Crystal & Symmetry & System & Functional & Remark & Result & experimental value \\
\hline
MgCa2O3 & Immm, no. 71 & (001) surface, 14.6 Å slab & DFT-LDA & doubtful: it includes the strain energy of another functional's geometry & surface energy γ 1.7 J/m^2 & - \\
MnLi2RbCl6 & P1, no. 1 & - & r2SCAN+U+rVV10 shifted to the HSE06 gap & - & refractive index at 589 nm for light polarized at 54° to b 2.17; n(589 nm) at 28° from the a axis 2.38; refractive index at 589 nm for light polarized at 45° to b 2.41 & - \\
AgBaN & C2/c, no. 15 & - & DFT (PBEsol) & - & theoretical bandgap energy 0.3 eV & - \\
LaPt2Si2 & P4/nmm & (001) surface, ending in half a plane of La over Si & r2SCAN meta-GGA & - & workfunction 2.0 eV & - \\
Y2Br2Cl & C2/m, no. 12 & - & r2SCAN+rVV10 & - & Bader partial charge averaged over Y sites 1.17 e; Bader partial charge averaged over Br sites -0.75 e; Bader partial charge averaged over Cl sites -0.84 e & - \\
GaSb3Se6 & Cmc21 & - & r2SCAN+rVV10 & - & Ga 4s orbital occupancy per atom 1.0; mean energy of the filled gallium 4s states measured from the valence band edge -7.53 eV; Ga 4p orbital occupancy per atom 1.7; Sb 5s orbital occupancy per atom 1.9; mean energy of the filled antimony 5s states measured from the valence band edge -8.40 eV; Sb 5p orbital occupancy per atom 2.5 & - \\
Cu2SrRb3Cl9 & P-3m1, no. 164 & - & r2SCAN+rVV10 shifted to the HSE06 gap & - & refractive index in the long-wavelength limit 2.48; ε_∞ 6.14; index of refraction at 589 nm 1.91; long-wavelength birefringence 0.558; optical birefringence at 589 nm 3.617; direct absorption edge (α = 1 μm⁻¹) 1.39 eV & - \\
CsCu3O2 & P-3m1 & - & r2SCAN meta-GGA & - & ε(0) 8 & - \\
Cu2FeGeS4 & I-42m & - & r2SCAN meta-GGA & - & mean atomic volume 18 A^3/atom & volume 18.63 Å³/atom (diffraction) \\
Ag3PdSr & P21/m, no. 11 & - & r2SCAN meta-GGA & - & small-sphere absorption in water over the 400–700 nm range 31 μm²/μm³; small-sphere absorption in water over the 700–1350 nm range 4.9 μm²/μm³ & - \\
NOBr & P21/c, no. 14 & - & r2SCAN+rVV10 & - & energy above the ground-state hull 177 meV/atom; cohesive energy 2.99 eV atom⁻¹; crystal density 3.04 g/cc & - \\
FeMnNbHf & P4mm, no. 99 & - & r2SCAN meta-GGA & - & d_NN(Nb–Mn) 2.63 Å; d_NN(Nb–Fe) 2.65 Å; d_NN(Hf–Fe) 2.72 Å & - \\
TiMgLa2O6 & P21/c, no. 14 & antisite Ti on the Mg sublattice & r2SCAN with HSE06 band edges & - & PL band width W(300 K) for hole capture by the +1 state 0.57 eV & - \\
Ba2Nb6O21Te2 & C2/m, no. 12 & (111) surface, outermost layer O, subsurface O, Te, O, Ba and O & r2SCAN meta-GGA & - & surface relaxation Δz of the outer O atoms (relative to the slab center, outward positive) -0.21 Å & - \\
Ni3PtO8B2 & C2/m, no. 12 & temperature: 600 K & r2SCAN+U & - & third-order force as a percentage of the second-order force for classical thermal displacements 18; 100 × τ_4ph⁻¹/τ_total⁻¹ for heat-carrying modes 9; Wigner coherence term as a percentage of total κ_L 3 & - \\
Ga2AgMg & P4/mmm, no. 123 & - & r2SCAN meta-GGA & - & CIE 1976 lightness 90; CIE a* -1; b* value -1; C* value in CIELAB color space 2 & - \\
MgRhF6 & R-3 & - & r2SCAN meta-GGA & - & in-plane (ab) electron effective mass 9.1 m₀; electron effective mass m_e* along the c direction 6.0 m₀ & - \\
2H-WSe2 & P63/mmc & - & revTPSS & - & formation energy -0.6 eV atom⁻¹ & formation enthalpy -185.3 kJ/mol (298 K) \\
ordered Sr0.8Ca0.2H2 & R-3m, no. 166 & - & HSE06 hybrid DFT & - & theoretical bandgap energy 1.6 eV & - \\
GaIn5P5As & Cm, no. 8 & substitutional Al on the In site (site 1 of 5), 1 out of 15 & r2SCAN meta-GGA & - & theoretical largest energy gap near the Fermi level 1.029 eV; theoretical E_gap (HOMO-LUMO) 1.029 eV & - \\
ZnHg2S3 & P3m1, no. 156 & - & r2SCAN meta-GGA & - & max. longitudinal piezo coefficient e 0.56 C/m2; effective d_33 along the optimum direction 10.8 pC/N; highest piezoelectric d constant for shear deformation 18.6 pC/N; unsigned hydrostatic piezo coefficient d_h 1.6 pC/N; largest longitudinal piezoelectric voltage constant 66.2 mV m/N; largest squared thickness coupling factor 2.1 % & - \\
Hf3Ge2 & P4/mbm & - & DFT (PBEsol) & - & mean atomic volume 18 A^3/atom & - \\
Ba2YInS5 & Cmc21 & - & r2SCAN+rVV10 & - & K_0 44 GPa & - \\
SnRhLi4O6 & C2, no. 5 & - & r2SCAN meta-GGA & - & formation energy -1.8 eV atom⁻¹ & - \\